Calculated properties

MoPd4Rh (No. 10) | r2SCAN | atomic volume: 14.7 Å3/atom
NaO4U (No. 166) | rVV10+SOC | atomic volume: 13.5 Å3/atom [experiment: volume 13.28 Å³/atom (diffraction)]
Cs2NiSn2Te9Tl2 (No. 69) | r²SCAN+rVV10 | atomic volume: 35.2 Å3/atom
Ca5MnBi2N2 (P4/mmm) | r²SCAN+rVV10 | atomic volume: 21.8 Å3/atom
Ag4F7Mg (No. 12) | r2SCAN | atomic volume: 13.2 Å3/atom
GaMgSc2 (No. 225) | r2SCAN | atomic volume: 20.2 Å3/atom
BrHSTi (No. 160) | r²SCAN+D3(BJ) | atomic volume: 15.6 Å3/atom
AlInPSb (No. 156) | PBEsol+D3 | atomic volume: 27.1 Å3/atom